DFT results

K$_2$UO$_4$ (potassium uranate) (space group #139) / r2SCAN+rVV10 / min. optical phonon freq.: 104 cm^-1 / max. Gamma-point phonon frequency (incl. LO/TO splitting): 785 cm^-1 / ν(K) for oscillation in unison with its own images: 128 cm^-1
LaPt$_5$ (space group #191) / DFT-LDA / volume: 18.0 Å³ per atom; vs observed: volume = 18.42 Å³/atom (diffraction)
ThMnNiSi$_2$ (space group #131) / r2SCAN meta-GGA / mass per unit volume: 8.02 g/cm3 / E$_{hull}$ (compound itself excluded from the hull): 40 meV per atom / cohesive energy (E$_{coh}$): 5.34 eV atom⁻¹ / density of states at the Fermi energy: 0.52 per eV per atom
AcPd3H (space group Pm-3m) / r2SCAN meta-GGA / volume: 16.4 Å³ per atom
Cs$_4$BaU$_3$O$_{12}$ (space group #204) / r2SCAN meta-GGA / mass per unit volume: 7.08 g/cm3 / E$_{hull}$ (compound itself excluded from the hull): 35 meV per atom / cohesive energy (E$_{coh}$): 5.75 eV atom⁻¹
PbTeO$_3$ (lead tellurite) (space group #76) / r2SCAN meta-GGA / volume: 17.3 Å³ per atom; vs observed: PbTeO3 (C2/c): volume = 17.46 Å³/atom (295 K, diffraction)
CsScPt$_4$P$_2$ (space group #123) / r2SCAN+rVV10 / mass per unit volume: 9.74 g/cm3 / E$_{hull}$ (compound itself excluded from the hull): 343 meV per atom / cohesive energy (E$_{coh}$): 5.17 eV atom⁻¹ / density of states at the Fermi energy: 0.68 per eV per atom
cubic SrF2 (space group Fm-3m) / PET-OMAD-S (machine-learned potential) / incompressibility: 74 GPa; vs observed: bulk modulus = 70.6 GPa (260 K, from single-crystal elastic constants)
CaBeSi (space group #194) / r2SCAN+rVV10 / formation energy per atom: -0.41 eV atom⁻¹
Na3VS4 (space group P-421c) / HSE06 hybrid DFT / calculated VBM–CBM gap: 1.99 eV
Pd$_4$As$_2$Se$_7$ (space group #1) / HSE06 hybrid DFT / calculated minimum direct band gap: 1.67 eV
TiVS3Se (space group P3m1) / HSE06 hybrid DFT / net magnetization: 0.17 μB per atom
Na5YO4 (space group Immm) / r2SCAN meta-GGA / net magnetization: 0.00 μB per atom
RbCr$_2$F$_6$ (space group #19) / r2SCAN+U / largest local moment: 3.10 μ_B / magnetic polarization J: 0.00 T / lowest energy among non-FM spin configurations, referenced to FM: -5 meV per magnetic atom
CuPt-type In$_{0.5}$Ga$_{0.5}$P, 0.5 GPa / MACE-MPA-0 (machine-learned potential) / lowest q = 0 optical phonon frequency ν$_{opt}$ (minus sign if imaginary): 67.40 cm^-1
Ac$_2$RhTl$_4$In$_4$ (space group #123) / isotropic Eliashberg theory in PBEsol / superconducting critical temperature T$_c$ from the isotropic Eliashberg equations: 0.1 K
LaRhSi (space group #129) / r2SCAN meta-GGA / formation energy per atom: -1.00 eV atom⁻¹
KTlTe$_2$ (space group #166) / HSE06 hybrid DFT / calculated minimum direct band gap: 0.49 eV
beta-cobalt aluminide, (001) in-plane biaxial strain of -0.5% / r2SCAN meta-GGA / calculated VBM–CBM gap: 0.00 eV; vs observed: unstrained CoAl (Pm-3m): band gap = 0 eV (metallic, no gap)
ZnGeN2 (space group R-3m) / DFT (PBEsol) (remark: doubtful) / mean electronic dielectric constant ε$_∞$: 8.636 / static refractive index n(0) averaged over directions: 2.939; vs observed: ZnGeN2 (alloy, P63mc): refractive index = 2.35 (film, at 632.8 nm, rutile prism coupling)
C6H4O4N4 (space group P-1) / the Bethe-Salpeter equation (on r2SCAN's bands) / E$_b$^BSE (lowest singlet exciton): 0.900 eV / ΔE$_{ST}$: 1386.0 meV
K3Sb (space group P63/mmc) / PET-OMAD-S (machine-learned potential) / volume: 41.7 Å³ per atom; vs observed: volume = 42.02 Å³/atom (diffraction)
YRuAsO (space group #129), wavelength: 633, thickness: 10 / r2SCAN meta-GGA / minimum principal-axis plasma energy ħω_p,min: 0.40 eV / reflectance at 633 nm: 44 % / localised surface plasmon Q factor (−ε$_1$/ε$_2$) for 633 nm light: 0.00 / lightness in CIE L*a*b* colour space: 74 / redness (a*): -5 / b*: 6
CsAgBr$_3$ (space group #12) / r2SCAN meta-GGA / mass per unit volume: 4.77 g/cm3 / E$_{hull}$ (compound itself excluded from the hull): 51 meV per atom / cohesive energy (E$_{coh}$): 2.56 eV atom⁻¹ / density of states at the Fermi energy: 0.15 per eV per atom